Computed values

Formula & Symmetry & Theory & Result & expt. \\
\hline
Ca2Rh2Ga3Sn & Cm & r2SCAN meta-GGA & bulk modulus 66 GPa & - \\
KCd(NO2)3 & R3 & r2SCAN meta-GGA & volume 13.7 Å³ per atom & volume = 13.80 Å³/atom (diffraction) \\
Al2 Ge2 Sr1 & P-3m1 & r2SCAN meta-GGA & states at the Fermi level 0.050 per eV per atom & - \\
Cl4 Cs1 K1 Zn1 & P21/m & r2SCAN+SOC & valence spin splitting 0.00 meV; valence spin splitting coefficient α 0.00 eV Å; conduction spin splitting 0.00 meV; conduction spin splitting coefficient α 0.00 eV Å & - \\